Simulation summary

We ran r²SCAN on YNbRu2 intermetallic (Fm-3m) and found that its shear modulus is 67.7 GPa, its Young's modulus is 181 GPa, its Poisson ratio is 0.33, its density is 9.19 g/cm³, its hydrostatic bulk modulus is 180 GPa and its universal anisotropy index is 0.92.
When the barium scandium oxide BaSc2O4 (Fd-3m) is calculated with r²SCAN, the shear modulus is 32.7 GPa, the Young's modulus is 90.6 GPa, the Poisson ratio is 0.38, the density is 4.59 g/cm³, the hydrostatic bulk modulus is 130 GPa and the universal anisotropy index is 1.9.
We ran r²SCAN on Pt2FeAl intermetallic (P4/mmm) and found that its shear modulus is 92.7 GPa, its Young's modulus is 242 GPa, its Poisson ratio is 0.31, its density is 13.9 g/cm³, its hydrostatic bulk modulus is 210 GPa and its universal anisotropy index is 0.53.
When Ni3Mn2Nb(PO4)6 (P1) is calculated with r²SCAN+U, the shear modulus is 43.2 GPa, the Young's modulus is 114 GPa, the Poisson ratio is 0.32, the density is 3.63 g/cm³, the hydrostatic bulk modulus is 106 GPa and the universal anisotropy index is 0.56.
When Y4HfAs5 (I4/m) is calculated with r²SCAN, the shear modulus is 63.1 GPa, the Young's modulus is 154 GPa, the Poisson ratio is 0.22, the density is 6.44 g/cm³, the hydrostatic bulk modulus is 91.2 GPa and the universal anisotropy index is 0.55.
We ran r²SCAN+rVV10 on Mg4AgIn7 intermetallic (C2/m) and found that its shear modulus is 14 GPa and its Young's modulus is 38 GPa.
We ran r²SCAN on CaLa2Ni4Al2 (C2/m) and found that its shear modulus is 23.9 GPa, its Young's modulus is 65.0 GPa, its Poisson ratio is 0.36, its density is 5.72 g/cm³, its hydrostatic bulk modulus is 76.4 GPa and its universal anisotropy index is 1.6.
We ran r²SCAN on La3Ru2Sn3 intermetallic (C2/m) and found that its shear modulus is 33.7 GPa, its Young's modulus is 87.0 GPa, its Poisson ratio is 0.29, its density is 7.76 g/cm³, its hydrostatic bulk modulus is 67.6 GPa and its universal anisotropy index is 1.3.
When ScNbPt6 intermetallic (P4/mmm) is calculated with r²SCAN, the shear modulus is 114 GPa, the Young's modulus is 295 GPa, the Poisson ratio is 0.30, the density is 17.3 g/cm³, the hydrostatic bulk modulus is 243 GPa and the universal anisotropy index is 0.23.
When the scandium indium sulfide Sc7InS5 (Cmcm) is calculated with r²SCAN, the shear modulus is 51.2 GPa, the Young's modulus is 130 GPa, the Poisson ratio is 0.27, the density is 3.93 g/cm³, the hydrostatic bulk modulus is 94.8 GPa and the universal anisotropy index is 0.42.
When CsK2 intermetallic (P63/mmc) is calculated with r²SCAN, the shear modulus is 1.3 GPa, the Young's modulus is 3.3 GPa, the Poisson ratio is 0.30, the density is 1.26 g/cm³, the hydrostatic bulk modulus is 2.7 GPa and the universal anisotropy index is 0.07.
When Ho3AlC (Pm-3m) is calculated with r²SCAN, the shear modulus is 72.2 GPa, the Young's modulus is 170 GPa, the Poisson ratio is 0.18, the density is 7.82 g/cm³, the hydrostatic bulk modulus is 87.3 GPa and the universal anisotropy index is 0.04.
We ran r²SCAN on the barium beryllium oxide BaBe3O4 (P-62c) and found that its shear modulus is 82 GPa and its Young's modulus is 207 GPa.
We ran r²SCAN+rVV10 on BaPtAl intermetallic (P4/nmm) and found that its shear modulus is 12.9 GPa, its Young's modulus is 32.4 GPa, its Poisson ratio is 0.26, its density is 7.59 g/cm³, its hydrostatic bulk modulus is 12.8 GPa and its universal anisotropy index is 4.6.
When the barium lanthanum iridium oxide Ba3LaIrO6 (R-3c) is calculated with r²SCAN, the shear modulus is 48.4 GPa, the Young's modulus is 126 GPa, the Poisson ratio is 0.30, the density is 7.52 g/cm³, the hydrostatic bulk modulus is 103 GPa and the universal anisotropy index is 0.27.
We ran r²SCAN+rVV10 on Cs2K4Co2O5 (P42/mnm) and found that its shear modulus is 8 GPa and its Young's modulus is 23 GPa.
We ran r²SCAN on NaC3O3N3H3Cl (P63/mmc) and found that its shear modulus is 10.9 GPa, its Young's modulus is 29.4 GPa, its Poisson ratio is 0.35, its density is 1.92 g/cm³, its hydrostatic bulk modulus is 27.1 GPa and its universal anisotropy index is 5.7.
We ran r²SCAN+U on ordered Na1.5Li0.5MnO3 (C2/m) and found that its shear modulus is 86.0 GPa, its Young's modulus is 208 GPa, its Poisson ratio is 0.21, its density is 4.01 g/cm³, its hydrostatic bulk modulus is 120 GPa and its universal anisotropy index is 0.27.
We ran r²SCAN on Hf2Mn2Fe2Si5 (Ibam) and found that its shear modulus is 87 GPa and its Young's modulus is 216 GPa.
When MoAlB MAB phase is calculated with r²SCAN, the shear modulus is 154.4 GPa and the Young's modulus is 377 GPa. When it is measured, the shear modulus is 151.2 GPa (layered orthorhombic MoAlB, ceramic, 300 K, resonant ultrasound spectroscopy) and the Young's modulus is 372.9 GPa (layered orthorhombic MoAlB, ceramic, 300 K, resonant ultrasound spectroscopy).
We ran r²SCAN on AgV2S4 (C2/m) and found that its shear modulus is 19.1 GPa, its Young's modulus is 52.2 GPa, its Poisson ratio is 0.37, its density is 4.40 g/cm³, its hydrostatic bulk modulus is 62.9 GPa and its universal anisotropy index is 11.
We ran r²SCAN on BaRh2Ge4S6 (Pbca) and found that its shear modulus is 49.5 GPa, its Young's modulus is 123 GPa, its Poisson ratio is 0.24, its density is 5.27 g/cm³, its hydrostatic bulk modulus is 79.6 GPa and its universal anisotropy index is 0.56. Experimentally, BaRh2Ge4S6 (orthorhombic) has a density of 5.36 g/cm³ (calculated from X-ray cell).
When the strontium yttrium aluminum telluride Sr2YAlTe5 (Cmc21) is calculated with r²SCAN+rVV10, the shear modulus is 19.4 GPa, the Young's modulus is 49.3 GPa, the Poisson ratio is 0.27, the density is 5.18 g/cm³, the hydrostatic bulk modulus is 34.9 GPa and the universal anisotropy index is 0.66.
When Ag4MnGe2S7 (Cc) is calculated with r²SCAN, the shear modulus is 15.1 GPa, the Young's modulus is 41.6 GPa, the Poisson ratio is 0.38, the density is 4.59 g/cm³, the hydrostatic bulk modulus is 54.8 GPa and the universal anisotropy index is 0.20.